DFT results

DFT-PBEsol run on L21 GeNi2Zn finished: modulus of rigidity (G) = 42 GPa, Young's modulus = 117 GPa
r2SCAN+rVV10 and r2SCAN run on UH12C8O6 (space group No. 2) finished: hole Fröhlich parameter α_h = 3.11, hole-polaron binding energy E_b = 142 meV, averaged LO-phonon energy E_LO = 45 meV
DFT (r2SCAN) run on Hf5N5Sc (space group No. 12) finished: enthalpy of formation = -1.82 eV atom⁻¹
DFT (r2SCAN) run on Au6HfTi2 (space group No. 12) finished: ρλ along the worst axis = 29.2 ×10⁻¹⁶ Ω m²
r2SCAN+U run on FeGeMgO4 (space group No. 74), at 600 K finished: phonon frequency below which 50% of the heat is carried = 89 1/cm, phonon frequency below which 90% of the heat is carried = 221 1/cm
DFT (r2SCAN) run on Ca3InZn2 (space group No. 123) finished: elastic stiffness C11 = 55.0 GPa, elastic stiffness C12 = 27.5 GPa, elastic stiffness C13 = 28.3 GPa, elastic stiffness C33 = 57.1 GPa, elastic stiffness C44 = 37.0 GPa, elastic stiffness C66 = 36.2 GPa
hybrid DFT (HSE06) run on Co2Mg3Y (space group No. 191) finished: mean density of states in a window of roughly ±0.2 eV centred on E_F = 0.488 states/eV per atom, spin polarisation of the electronic states near the Fermi level = -8.78 %, elastic stiffness coefficient c11 = 43.55 GPa, elastic stiffness coefficient c12 = 95.91 GPa, elastic stiffness coefficient c13 = 42.93 GPa, elastic stiffness coefficient c33 = 103.6 GPa
GAM run on Ga5P2As2Sb (space group R3m), at 6 GPa finished: lowest ω_opt(Γ) (< 0 if imaginary) = 41.68 1/cm
r2SCAN+rVV10 run on BiCs4La3S8 (space group No. 166) finished: zz component of the La electric-field-gradient tensor in its principal axis system = 6.91 ×10²¹ V/m², asymmetry parameter of the electric field gradient at La = 0.07, absolute value of eQV_zz/h at the lanthanum nucleus = 34.4 MHz, highest nuclear quadrupole resonance frequency of lanthanum = 7.38 MHz, zz component of the Bi electric-field-gradient tensor in its principal axis system = -4.89 ×10²¹ V/m², asymmetry parameter of the electric field gradient at Bi = 0.00
r2SCAN+rVV10 run on Ag2Br9Cs3Pb (space group No. 164) finished: occupation n_6p per Pb atom = 1.6, occupation n_4p per Br atom = 5.5, centroid of the occupied Br 4p PDOS (E_F = 0) = -2.07 eV
r2SCAN+U run on CrUO4 (space group Pbcn) finished: K/μ = 2.64, longitudinal elastic wave velocity (v_l) = 6.05 km s⁻¹, transverse speed of sound = 3.03 km s⁻¹, Debye velocity = 3.40 km s⁻¹, Debye temp. = 440 K, minimum phonon thermal conductivity = 1.3 W/m·K
DFT (r2SCAN) run on S5Th2 (space group No. 60) finished: hole Fröhlich parameter α_h = 1.24, hole-polaron binding energy E_b = 40 meV, polaron effective mass m_p* (holes) = 0.78 m₀, averaged LO-phonon energy E_LO = 32 meV
AM05 run on Au2BiIn (space group No. 6), at 8 GPa finished: mean density of states in a window of roughly ±0.2 eV centred on E_F = 0.359 states/eV per atom, mean Fermi velocity ⟨v_F⟩ = 10.07 10⁵ m/s
PET-OMat-S (machine-learned potential) run on GaAl3P2As2 (space group Pmm2) finished: volume = 22.2 Å³/atom
mBJ run on Mg2GeO4 (space group Fd-3m), +1.2% uniaxial strain along [001] finished: calculated direct gap E_g,dir = 5.326 eV; vs measured: Mg2GeO4 (spinel, Fd-3m): optical gap = 5.1 eV (film, spectroscopic ellipsometry)
DFT (r2SCAN) run on Pb4CdSe2Te3 (space group R3m), on the lattice of Hg4CdSe2Te3 finished: calculated bandgap = 0.44 eV
rVV10 run on SnTaTi (space group No. 139), (001) face, 7.3 Å film finished: mean density of states in a window of roughly ±0.2 eV centred on E_F = 0.763 states/eV per atom
hybrid DFT (HSE06) run on alpha-PbO2-type GeO2, Cl_O finished: (+1/0) CTL above the VBM = 3.96 eV, (+1/0) CTL below the CBM = 0.02 eV
r2SCAN+rVV10 shifted to the HSE06 gap run on Br6InRb (space group No. 1) finished: calculated energy difference ΔE (absorption onset minus band gap) = 0.03 eV, E_onset (direct absorption, α = 10/μm) = 3.25 eV, linear absorption coefficient (direct transitions, 589 nm) = 0.00 per μm, ideal solar cell efficiency η (thickness L = 0.5 μm, direct absorption) = 2.6 %
DFT-PBE run on olivine S4Tm2Zn finished: unit-cell parameter a = 13.389 Å, b = 7.794 Å, lattice parameter c = 6.289 Å; vs measured: a = 13.308, b = 7.769, c = 6.285 Å (diffraction, on the paper's own axes)
r2SCAN+U shifted to the HSE06 gap run on Cl2Mg2NiO6Se2 (space group No. 12) finished: E_onset (direct absorption, α = 1/μm) = 4.52 eV, calculated energy difference ΔE (absorption onset minus band gap) = 0.14 eV, E_onset (direct absorption, α = 10/μm) = 5.08 eV, linear absorption coefficient (direct transitions, 589 nm) = 0.00 per μm, ideal solar cell efficiency η (thickness L = 0.5 μm, direct absorption) = 0.0 %
r2SCAN+rVV10 run on C16H11NO (space group No. 2) finished: absolute value of eQV_zz/h at the nitrogen nucleus = 4.34 MHz, highest nuclear quadrupole resonance frequency of nitrogen = 3.44 MHz
DFT (r2SCAN) run on CuNi2O4 (space group No. 227), (310) face finished: specific surface energy = 1.34 J/m²
linear response in r2SCAN run on Pr4GaSe3 (space group R-3m), spin-orbit: if heavy finished: electron-phonon mass enhancement parameter λ = 0.53